* trigonal protactinium neptunium oxide (Pa2NpO6) [#164]: r²SCAN volume per atom 13.7 Å3/atom
* argyrodite Cu8SiSe6 [#31]: r²SCAN volume per atom 17.7 Å3/atom [observed: volume 17.93 Å³/atom (diffraction)]